compound; space group; system; method; remark; highest zone-center phonon [cm⁻¹]; experiment
ZrSeTe; C2/m; +1.6% uniaxial strain along [100], other dimensions held; rVV10; without LO-TO splitting; 221; -
In1 Mg2 Sc1; P4/mmm, no. 123; -; rVV10; without LO-TO splitting; 254; -
C1 O2; P4_2/mnm, no. 136; at 2 GPa; HSE06+D3; without LO-TO splitting; 2436; C1 O2 (alpha-C1 O2 (cubic), Pa-3): highest zone-centre phonon = 2344 cm⁻¹ (film, 65 K, infrared transmission spectroscopy)
As2 Ba2 Mn3 O2; I4/mmm, no. 139; -; DFT-r2SCAN; without LO-TO splitting; 397; -
P1 Sb1 Sr2 Zn1; Cmc2_1, no. 36; -; r2SCAN+rVV10; without LO-TO splitting; 314; -
Bi1 In1 Na2 S4; P2/m, no. 10; -; SevenNet-0 (machine-learned potential); without LO-TO splitting; 269; -
O5 Pr2 S2 Ti2; I4/mmm, no. 139; -; DFT-PBEsol; without LO-TO splitting; 750; -
Li3 O4 Ta1; Pmn2_1, no. 31; -; DFT-r2SCAN; without LO-TO splitting; 848; -